PBEsol+D3(BJ) predicts that Cs2SrF4 in I4/mmm (-0.5% (001) biaxial strain) has a volume of 22 Å³/atom. DFT (r2SCAN) predicts that Pt2TiAl in Pmmn has a volume of 15 Å³/atom. SCAN+rVV10 gives CdZn2Se3 in P3m1 (3 GPa) a volume of 23 Å³/atom. r2SCAN+rVV10 gives C24H12 (coronene) in P21/c (2 GPa) a volume of 8 Å³/atom. Experiment gives C24H12 (P21/c) at ambient pressure a volume of 9.92 Å³/atom (diffraction). DFT (r2SCAN) predicts that Ca2Ir12Si7 in P-6 has a volume of 15 Å³/atom. DFT (r2SCAN) predicts that BaSrAmSbO6 in P-1 has a volume of 15 Å³/atom. PET-OMat-S (machine-learned potential) gives Cd4Be3S6Se in R3m a volume of 21 Å³/atom. DFT (r2SCAN) gives In6PoO12 in R-3 a volume of 13 Å³/atom. DFT (r2SCAN) predicts that LaCO in C2/m has a volume of 17 Å³/atom. r2SCAN+rVV10 gives C13H19Cl2NO in P-1 a volume of 9 Å³/atom. r2SCAN+U gives litidionite (KNaCuSi4O10) a volume of 13 Å³/atom. When KNaCuSi4O10 (P-1) is measured, the volume is 13.44 Å³/atom (diffraction). DFT (r2SCAN) predicts that Ca2Mo2NO5 in P4/mmm has a volume of 12 Å³/atom. GFN1-xTB (tight binding) predicts that In4GaP4Bi in R3m (-2% (0001) biaxial strain) has a volume of 27 Å³/atom. PBE0 gives Li2GeO3 (lithium metagermanate) in Cmc21 a volume of 11 Å³/atom. In the lab, it shows a volume of 10.66 Å³/atom (diffraction). MEAM (force field) gives Mn3Fe2 in P4/mmm a volume of 12 Å³/atom. DFT (r2SCAN) predicts that AgPdIrF6 in P42nm has a volume of 14 Å³/atom. DFT (r2SCAN) predicts that Rh2O3(II)-type alumina has a volume of 8 Å³/atom. Experiment gives Al2O3 (R-3c) a volume of 8.50 Å³/atom (diffraction). PET-MAD-S 1.6+D3(BJ) (machine-learned potential) predicts that In5Ga3Se7S in P3m1 (2 GPa) has a volume of 26 Å³/atom. DFT (r2SCAN) gives CaAu2Ga5 in C2/m a volume of 19 Å³/atom. hybrid DFT (HSE06) predicts that Ga2Al2AsP2Sb in Cmm2 has a volume of 23 Å³/atom. DFT (r2SCAN) predicts that BaCe2PdS5 in I4/mcm has a volume of 23 Å³/atom. DFT (r2SCAN) gives Ni2PtAl3 in P3m1 (+1% biaxial strain in the (10-10) plane) a volume of 14 Å³/atom. hybrid DFT (HSE06) predicts that GaPO4 in I-4 has a volume of 15 Å³/atom. When GaPO4 (P3121) is measured, the volume is 12.60 Å³/atom (173 K, diffraction). DFT-PBEsol predicts that Sc6In2O in Fm-3m has a volume of 19 Å³/atom. MACE-MPA-0 (machine-learned potential) gives Ga2S3 (gallium(III) sulfide) in Cm (uniaxial [001] strain of +0.8%) a volume of 25 Å³/atom. In experiments on unstrained Ga2S3 (Cc), the volume is 21.34 Å³/atom (294 K, diffraction). Stillinger-Weber (force field) predicts that cubic mercury telluride in F-43m has a volume of 34 Å³/atom. When HgTe (F-43m) is measured, the volume is 33.50 Å³/atom (diffraction). r2SCAN+rVV10 gives Na2Pb3Cl8 in C2/m a volume of 29 Å³/atom. DFT-PBEsol gives PtZn2Ag2 in Cm (remark: doubtful: it relaxed to a cell whose proportions differ from the given one's by over 8%) a volume of 15 Å³/atom. hybrid DFT (HSE06) predicts that BaZn7O8 in P3m1 has a volume of 13 Å³/atom. DFT (r2SCAN) gives Zr6Sn2C in Fm-3m a volume of 20 Å³/atom. r2SCAN+U gives LiFeMo2O8 in P-1 a volume of 13 Å³/atom. In the lab, it shows a volume of 13.14 Å³/atom (173 K, diffraction). DFT (r2SCAN) predicts that Hf2Pt in Fd-3m has a volume of 20 Å³/atom.